When Ca₂AlTiO₅ (Cc, No. 9) is calculated with HSE06 hybrid DFT, the calculated least direct gap is 1.98 eV. We ran r2SCAN meta-GGA on π-SnSe (P2₁3, No. 198) (no spin) and found that its calculated least direct gap is 1.44 eV. As measured, SnSe (orthorhombic layered Pmcn, Pnma) has a smallest direct gap of 1.05 eV (300 K, polarised white-light reflection/transmission). We ran r2SCAN meta-GGA on BaSrInNbO₆ (F-43m, No. 216) and found that its calculated least direct gap is 4.16 eV. We ran r2SCAN+U on SrFeF5 (P21/c) and found that its calculated least direct gap is 3.95 eV.